Calculated properties

According to r2SCAN+rVV10, Rb3LuI6 (P21/c) has a magnetic moment of 0.00 μB/atom.

According to PET-MAD-S 1.6 (machine-learned potential), C15 ZrZn2 (Fd-3m) (-2% uniaxial strain along [001]) has a V/N of 16.2 Å³/atom. As measured, unstrained ZrZn2 (Fd-3m) has a volume of 16.86 Å³/atom (diffraction).

According to revPBE, AlB2N3 (I-4m2) has a CBM effective mass of 0.44 m_0.

According to GW (G0W0 from PBE), SiO2 (I41/amd) has a computed smallest valence-to-conduction band gap at the same k-point of 9.791 eV. Experiment gives SiO2 (P42/mnm) an optical gap of 8.75 eV (single crystal, 290 K, optical absorption threshold).

According to r2SCAN+D4, NbOI2 (Pmn21) has a magnetic moment of 0.00 μB/atom.

According to r2SCAN meta-GGA, SnGe2O6 (P-31m) has a CBM effective mass of 0.24 m_0.

At the r2SCAN meta-GGA level, aluminum orthoborate (C2/c) shows a ρ of 3.55 g/cc and an E_coh of 6.57 eV atom⁻¹.

According to DFT (PBE), B2 TiOs (Pm-3m) has a ρ of 13.35 g/cc, a decomposition energy ΔEd (compound minus competing phases) of -359 meV atom⁻¹, an E_coh of 7.55 eV atom⁻¹ and an electronic DOS g(EF) of 0.19 per eV per atom.

At the r2SCAN meta-GGA level, La2Mg17 (R-3m) shows a ρ of 2.44 g/cc, a decomposition energy ΔEd (compound minus competing phases) of -7 meV atom⁻¹, an E_coh of 2.04 eV atom⁻¹ and an electronic DOS g(EF) of 0.41 per eV per atom.

According to LDA (VWN), Ga2AlN3 (P3m1) (+3% [11-20] uniaxial strain) has a CBM effective mass of 0.21 m_0.

According to r2SCAN meta-GGA, NiAsP (P21/c) has a computed energy gap of 0.00 eV.

At the r2SCAN meta-GGA level, Na2NbWO5N (Pc) shows an optical dielectric constant of 5.42, a lowest optical phonon frequency ω_opt(Γ) of 71 cm-1, a wavenumber of the highest vibrational mode at the Brillouin zone center with TO–LO splitting of 1099 cm-1, a total bandwidth of hyperbolic dispersion of 598 cm-1 and a lowest polar transverse optical phonon frequency ωTO of 71 cm-1.

According to r2SCAN meta-GGA, MgSbS2Br (C2/m) has a mh* along the heaviest direction of 3.48 m_0, a VB1–VB2 splitting at the VBM of 0.17 eV, a minimum CB to CB+1 separation ΔE_min around the CBM of 0.46 eV, a minimum splitting between the top two valence bands near the VBM of 0.05 eV and a r2SCAN-calculated heaviest directional mass among electrons and holes of 5.36 m_0.

At the HSE06 hybrid DFT level, RbGe3As3 (Pnma) shows a computed energy gap of 1.19 eV.

According to DFT (PBE), Pd3Cu3Sn2 (P-6m2) has a V/N of 16.1 Å³/atom.

At the r2SCAN+rVV10 level, CaBiO2Cl (P21/m) shows a CBM effective mass of 0.88 m_0.